First-principles data

Ga$_{2}$TiZr$_{2}$ (space group P4/mbm) was studied in r2SCAN, where its second-order elastic constant C$_{11}$ equals 209 GPa, its second-order elastic constant C$_{12}$ equals 66.1 GPa, its second-order elastic constant C$_{13}$ equals 86.7 GPa, its second-order elastic constant C$_{33}$ equals 173 GPa, its second-order elastic constant C$_{44}$ equals 105 GPa and its second-order elastic constant C$_{66}$ equals 86.2 GPa.
Within r2SCAN, GaCu$_{2}$AgS$_{4}$ (space group I$\bar{4}$2m) is found to have a shortest Cu–S bond length of 2.27 angstrom, a shortest Ga–S bond length of 2.28 angstrom and a shortest Ag–S bond length of 2.48 angstrom.
Within r2SCAN, orthorhombic Pt$_{3}$Si(010) surface (terminated by Pt over PtSi) is found to have a surface energy γ of 1.66 J/m2.
hcp Cu was studied in r2SCAN, where its average volume per atom equals 11.5 A^3/atom. As measured, Cu (Fm-3m) has a volume of 11.83 Å³/atom (diffraction).
Within r2SCAN, SnCuTb$_{3}$S$_{7}$ (space group P6$_{3}$) is found to have a root-mean-square displacement of Tb along one axis at 298 K of 0.098 angstrom, a root-mean-square displacement of Cu along one axis at 298 K of 0.125 angstrom, a root-mean-square displacement of Sn along one axis at 298 K of 0.092 angstrom and a root-mean-square displacement of S along one axis at 298 K of 0.096 angstrom.
alpha-W$_{2}$ZrO$_{8}$ was studied in r²SCAN+rVV10, where its energy of cohesion equals 6.79 eV/atom.
P-type conduction in Y$_{2}$SrF$_{8}$ (space group C2/m) was studied in r²SCAN + spin-orbit coupling (remark: The holes are so heavy that they may hop rather than move in bands, which the calculation assumes), where its absolute Seebeck coefficient S(T = 900 K) at doping level N = 1e+18 cm⁻³ equals 866 μV/K, its absolute Seebeck coefficient S(T = 900 K) at doping level N = 1e+19 cm⁻³ equals 668 μV/K, its absolute Seebeck coefficient S(T = 900 K) at doping level N = 1e+20 cm⁻³ equals 470 μV/K and its absolute Seebeck coefficient S(T = 900 K) at doping level N = 1e+21 cm⁻³ equals 274 μV/K.
SnTi$_{2}$N (space group P6$_{3}$/mmc) (-2% (0001) biaxial strain) was studied in r2SCAN, where its average volume per atom equals 14.2 A^3/atom.